Simulation summary

GaPd4Sc (C2/m, #12) was studied in r²SCAN, where its elastic constant C11 equals 195 GPa, its elastic constant C12 equals 146 GPa, its elastic constant C13 equals 106 GPa, its elastic constant C22 equals 177 GPa, its elastic constant C23 equals 139 GPa and its elastic constant C33 equals 210 GPa.

The (110) surface of PdPt3Ge2 (Pmc21) (9.9 Å film) was studied in HSE06 (remark: doubtful: it includes the strain energy of another functional's geometry), where its surface energy σ equals 1.34 J/m^2.

Within PBEsol+SOC, Pt5Y (Cm, #8) (cell parameters taken from PuPt5) is found to have a calculated energy gap of 0.00 eV.

ReTl2Br6 (P-1, #2) was studied in r2SCAN+rVV10 shifted to the HSE06 gap, where its refractive index at 589 nm for light polarized at 3° to a equals 2.37, its n (λ = 589 nm, E at 59° to c) equals 2.41 and its n(589 nm) at 29° from the b axis equals 2.45.

K2NaAlO3 (Cmme) (at 600 K) was studied in r²SCAN, where its 3rd-order/2nd-order force ratio in percent for thermal displacements with classical statistics equals 26, its % of heat-carrying phonon scattering from 4ph processes equals 20 and its tunnelling contribution as a percentage of thermal conductivity equals 28.

Conduction-band electrons in PtSr2O3 (Immm, #71) was studied in r2SCAN + spin-orbit coupling (remark: The undoped crystal's own electrons and holes change the coefficient by 10 μV/K or more up to 10¹⁸ per cm³ at 600 K and up to 10¹⁹ at 900 K, and the second set's often at heavier doping and lower temperature too. Those values hang on the gap, and on giving electrons and holes the same relaxation time. r2SCAN usually makes a gap too narrow. HSE06 gives these bands a gap of 1.98 eV), where its 900 K Seebeck coefficient when doped to 1e+18 carriers per cubic centimeter equals -262 uV/K, its 900 K Seebeck coefficient when doped to 1e+19 carriers per cubic centimeter equals -323 uV/K, its 900 K Seebeck coefficient when doped to 1e+20 carriers per cubic centimeter equals -308 uV/K and its 900 K Seebeck coefficient when doped to 1e+21 carriers per cubic centimeter equals -118 uV/K.

CaNaFr2F6 (Fm-3m, #225) was studied in HSE06, where its calculated band gap in one spin channel equals 8.98 eV.

Within r²SCAN, Cu2MgYSi2 (P-3m1, #164) is found to have a C_abs/V of a small sphere in water (400–700 nm) of 14 μm²/μm³ and a C_abs/V of a small sphere in water (700–1350 nm) of 8.3 μm²/μm³.

a-HfO2-ZrO2-Al2O3-SiO2 (molar ratio 71.6:17.9:5.3:5.3) was studied in r2SCAN+rVV10 (remark: a learned potential made the glass; this method failed its lab check; its conductivities tend to be low), where its Allen-Feldman thermal conductivity at 600 K equals 1.04 W m-1 K-1.

Within HSE06, Sb on Ge's site in CaGeO3 wollastonite (P-1) (site 2i at 0.23 0.11 0.32) is found to have a (+/0) thermodynamic transition level above the valence band edge of 3.26 eV, a (+/0) thermodynamic transition level below the conduction band edge of 2.23 eV, a (0/-) thermodynamic transition level above the valence band edge of 3.46 eV and a (0/-) thermodynamic transition level below the conduction band edge of 2.03 eV.

Within r²SCAN, EuH2P2O7 (C2/c, #15) is found to have an E_above_hull of 42 meV/atom, a cohesive energy of 5.08 eV/atom and a ρ_calc of 3.45 g cm⁻³.

Germanium replacing phosphorus (site 2 of 2) in Al3PSb2 (P3m1, #156) (1/8 substitution) was studied in BEEF-vdW, where its ΔE_sub equals 1.31 eV.

Within r2SCAN+rVV10, C13H9N5O2 (P-1, #2) is found to have an elastic constant C11 of 22.4 GPa, an elastic constant C12 of 8.3 GPa, an elastic constant C13 of 14.5 GPa, an elastic constant C22 of 19.6 GPa, an elastic constant C23 of 2.6 GPa and an elastic constant C33 of 61.3 GPa.

Within r2SCAN + spin-orbit coupling, Fe3Pd12Pt (P4/mmm) is found to have an orbital moment per Pt atom (M ∥ c) of 0.086 Bohr magnetons and a Pt orbital magnetic moment (spin quantization axis along [110]) of 0.101 Bohr magnetons.

Within r²SCAN, In2IrY8 (C2/m, #12) is found to have a per-atom electron population of the occupied Y(4d) states of 2.0, a normalized first moment of the occupied Y 4d projected density of states about E_F of -1.47 eV, a per-atom electron population of the occupied Ir(5d) states of 8.1, a normalized first moment of the occupied Ir 5d projected density of states about E_F of -2.93 eV, a per-atom electron population of the occupied In(5s) states of 1.2 and a normalized first moment of the occupied In 5s projected density of states about E_F of -5.80 eV.

Within LDA, MnRuGe (P63/mmc) (remark: without LO-TO splitting) is found to have a highest Γ-point phonon frequency of 285 cm⁻¹.

Sc8GeAs5 (I-4) was studied in r²SCAN, where its ρλ figure of merit along the worst transport axis equals 35.5 ×10⁻¹⁶ Ω m² and its spin polarization of the current equals 84 %.

Within HSE06 + spin-orbit coupling, InAs/In0.6875Al0.3125As on InP(110) is found to have a conduction band offset (In0.6875Al0.3125As relative to InAs) of 0.392 eV, a valence band offset (InAs relative to In0.6875Al0.3125As) of 0.258 eV, a calculated band gap of InAs of 0.375 eV and a calculated band gap of In0.6875Al0.3125As of 1.024 eV.

As measured, AuSe (C2/m) has a volume of 23.02 Å³/atom (diffraction). AuSe (C2/c) was studied in PBEsol, where its V/N equals 21.8 Å3/atom.

Zn5Mn2 (C2/c, #15) was studied in r²SCAN, where its bulk elastic modulus equals 91 GPa.

Within r2SCAN+rVV10, a-HfO2-Al2O3-ZrO2 (molar ratio 60:25:15) (remark: a learned potential made the glass; this method failed its lab check; its conductivities tend to be low) is found to have an Allen-Feldman thermal conductivity at 100 K of 0.386 W m-1 K-1, an Allen-Feldman thermal conductivity at 150 K of 0.570 W m-1 K-1, an Allen-Feldman thermal conductivity at 200 K of 0.716 W m-1 K-1, an Allen-Feldman thermal conductivity at 250 K of 0.827 W m-1 K-1, an Allen-Feldman thermal conductivity at 400 K of 1.01 W m-1 K-1 and an Allen-Feldman thermal conductivity at 500 K of 1.07 W m-1 K-1.

C6H11ClNO2Rh (P-1) was studied in r2SCAN+rVV10, where its elastic constant C24 equals 0.6 GPa, its elastic constant C25 equals -0.2 GPa, its elastic constant C26 equals -2.7 GPa, its elastic constant C34 equals -2.2 GPa, its elastic constant C35 equals -1.3 GPa and its elastic constant C36 equals 1.1 GPa.

Within r²SCAN, In2Sr (Imma, #74) is found to have an unscreened plasma energy of the conduction electrons of 2.93 eV, an unscreened plasma energy (minimum over polarisation directions) of 2.37 eV, a lowest plasmon energy ħω_pl of 10.94 eV, a solar-weighted absorptance of an optically thick sample of 41 %, a daylight transmission at 10 nm thickness of 14 % and a spectral width of the hyperbolic regime of 0.00 eV.

Within r²SCAN, the neutral indium vacancy in Al2InN3 (Cmc21, #36) (indium-rich environment) is found to have a formation energy before relaxation of 6.69 eV and a total moment difference (final − initial) of 3 Bohr magnetons.

Within r2SCAN+U+rVV10, FeMnTlCl6 (P312, #149) is found to have a V/N of 27.1 Å3/atom.

AlPdCaSi2 (I-4m2, #119) (under biaxial strain of +3.6% in the (100) plane) was studied in HSE06, where its DOS near E_F (about ±0.2 eV) equals 0.175 states/eV per atom, its E_strain equals 28.83 meV/atom and its mean in-plane stress σ_∥ (positive = tensile) equals 6.761 GPa.

Holes in CaMg2P2 (P-3m1) was studied in HSE06 + spin-orbit coupling, where its 300 K Seebeck coefficient when doped to 1e+18 carriers per cubic centimeter equals 427 uV/K, its 300 K Seebeck coefficient when doped to 1e+19 carriers per cubic centimeter equals 237 uV/K, its 300 K Seebeck coefficient when doped to 1e+20 carriers per cubic centimeter equals 100 uV/K and its 300 K Seebeck coefficient when doped to 1e+21 carriers per cubic centimeter equals 47 uV/K.

Within r²SCAN, ScRhIrGa (Pmmm) is found to have an elastic constant C44 of 124 GPa, an elastic constant C55 of 94.9 GPa and an elastic constant C66 of 82.2 GPa.

Within SevenNet-l3i5 (machine-learned potential), Ta2MnPt9 (P4/mmm) (on the lattice of Zr2MnPt9) is found to have an arithmetic mean of the Voigt and Reuss shear moduli of 49.59 GPa, a Young's modulus (Voigt–Reuss–Hill average) of 137.4 GPa, a second-order elastic constant C11 of 270.0 GPa, a second-order elastic constant C12 of 171.5 GPa, a second-order elastic constant C13 of 163.4 GPa and a second-order elastic constant C33 of 257.3 GPa.

Within r²SCAN, MgCN2 (R-3m, #166) is found to have a mean CLTE (1000 K) of 13.6 ×10⁻⁶ K⁻¹.

Valence-band holes in ZrOTe (P4/nmm, #129) was studied in HSE06 + spin-orbit coupling, where its highest power factor normalised by the relaxation time at 300 K with a Seebeck coefficient of magnitude no less than 100 microvolts per K equals 7.4 ×10¹⁰ W/(m K² s) and its highest power factor normalised by the relaxation time at 600 K with a Seebeck coefficient of magnitude no less than 100 microvolts per K equals 42 ×10¹⁰ W/(m K² s).

Within LDA, Fr2AsOF5 (I4mm, #107) is found to have a conduction-band effective mass of 0.64 m₀.